First-principles data

Q: What does SevenNet-0 (machine-learned potential) give for BaPbZr2O6 (space group Pmm2)?
A: The VRH shear modulus G is 62.38 GPa, the Hill Young's modulus E$_H$ is 160.9 GPa and the Hill-averaged Poisson ratio is 0.290.

Task: estimate the PET-OMAD-S (machine-learned potential) result for Al$_3$GaN$_4$ (space group P$\bar{4}$m2).
Answer: VRH shear modulus G 110.5 GPa, Hill Young's modulus E$_H$ 277.8 GPa, C$_{11}$ 369.2 GPa, C$_{12}$ 56.28 GPa, C$_{13}$ 147.6 GPa and C$_{33}$ 275.1 GPa

Q: What does PET-MAD-S 1.6 (machine-learned potential) give for Ti$_2$VC$_2$N (space group I4mm)?
A: The VRH shear modulus G is 164.3 GPa, the Hill Young's modulus E$_H$ is 404.2 GPa, the C$_{11}$ is 460.4 GPa, the C$_{12}$ is 184.0 GPa, the C$_{13}$ is 108.1 GPa and the C$_{33}$ is 525.6 GPa.

Q: What does PET-OMat-S (machine-learned potential) give for ScAuAl (space group P63mc)?
A: The VRH shear modulus G is 45.37 GPa, the Hill Young's modulus E$_H$ is 116.9 GPa, the C$_{11}$ is 205.7 GPa, the C$_{12}$ is 82.10 GPa, the C$_{13}$ is 65.14 GPa and the C$_{33}$ is 85.92 GPa.

Q: What does MACE-MPA-0 (machine-learned potential) give for TiNbCN (space group Pmm2)?
A: The VRH shear modulus G is 87.37 GPa, the Hill Young's modulus E$_H$ is 237.0 GPa, the Hill-averaged Poisson ratio is 0.356, the polycrystalline P-wave velocity is 7.834 km/s, the speed of sound (shear waves, polycrystal) is 3.703 km/s and the Θ$_D$ (elastic) is 560.1 K.
In experiments on TiNbCN (alloy, Fm-3m), the Young's modulus is 460 GPa (sound velocity) and the Poisson's ratio is 0.22 (sound velocity).

Task: estimate the PET-OMAD-S (machine-learned potential) result for rock-salt lead monosulfide.
Answer: VRH shear modulus G 25.23 GPa, Hill Young's modulus E$_H$ 65.36 GPa, C$_{11}$ 136.2 GPa, C$_{12}$ 11.69 GPa, C$_{44}$ 12.34 GPa and Hill-averaged Poisson ratio 0.295
Measurements on it find a shear modulus of 34.3 GPa (treated as isotropic solid), a Young's modulus of 70.2 GPa (300 K, from measured sound speeds, ultrasonic pulse-echo), a C11 of 127 GPa (galena, single crystal, 298 K), a C12 of 29.8 GPa (300 K), a C44 of 23 GPa (300 K) and a Poisson's ratio of 0.267 (isotropic-solid value).

Task: estimate the PBE+D3(BJ) result for BiSbSe3 (space group R3m).
Answer: VRH shear modulus G 25.33 GPa, Hill Young's modulus E$_H$ 62.77 GPa, C$_{11}$ 89.82 GPa, C$_{12}$ 24.35 GPa, C$_{13}$ 25.34 GPa and C$_{33}$ 47.36 GPa

Task: estimate the MACE-MPA-0 (machine-learned potential) result for Ru3Rh (space group Pm-3m).
Answer: VRH shear modulus G 204.2 GPa, Hill Young's modulus E$_H$ 508.0 GPa, highest zone-center phonon frequency of the computed cell 156.9 1/cm, enthalpy of mixing ΔH$_{mix}$ with respect to pure Fm$\bar{3}$m rhodium and Fm$\bar{3}$m ruthenium 4.325 meV atom⁻¹, Hill-averaged Poisson ratio 0.244 and polycrystalline P-wave velocity 7.088 km/s

Task: estimate the PET-OMAD-S (machine-learned potential) result for InGaN$_2$ (space group P$\bar{4}$m2).
Answer: VRH shear modulus G 70.21 GPa, Hill Young's modulus E$_H$ 182.6 GPa, C$_{11}$ 268.1 GPa, C$_{12}$ 61.03 GPa, C$_{13}$ 123.8 GPa and C$_{33}$ 216.7 GPa

Task: estimate the DFT (r2SCAN) result for WRuSi (space group F-43m).
Answer: VRH shear modulus G 89.66 GPa, Hill Young's modulus E$_H$ 239.3 GPa, C$_{11}$ 325.3 GPa, C$_{12}$ 198.8 GPa, C$_{44}$ 113.3 GPa and Hill-averaged Poisson ratio 0.335

Q: What does PET-OMAD-S (machine-learned potential) give for B1 hafnium(III) nitride?
A: The VRH shear modulus G is 159.6 GPa, the Hill Young's modulus E$_H$ is 398.4 GPa, the C$_{11}$ is 582.4 GPa, the C$_{12}$ is 104.3 GPa, the C$_{44}$ is 121.1 GPa and the highest zone-center phonon frequency of the computed cell is 518.1 1/cm.
In the lab, it shows a shear modulus of 174 GPa (rock salt), a Young's modulus of 498 GPa (rock salt, orientation average from single-crystal elastic constants), a C11 of 679 GPa (rock salt), a C12 of 119 GPa (rock salt) and a C44 of 150 GPa (295 K, neutron scattering).

Q: What does PET-OMAD-S (machine-learned potential) give for Hf$_4$Ni$_4$SnGe$_3$ (space group P$\bar{4}$3m)?
A: The VRH shear modulus G is 73.90 GPa, the Hill Young's modulus E$_H$ is 188.6 GPa, the highest zone-center phonon frequency of the computed cell is 255.6 1/cm, the excess enthalpy over a mechanical mixture of F$\bar{4}$3m HfNiSn and F$\bar{4}$3m HfNiGe is 18.54 meV atom⁻¹, the Hill-averaged Poisson ratio is 0.276 and the polycrystalline P-wave velocity is 4.742 km/s.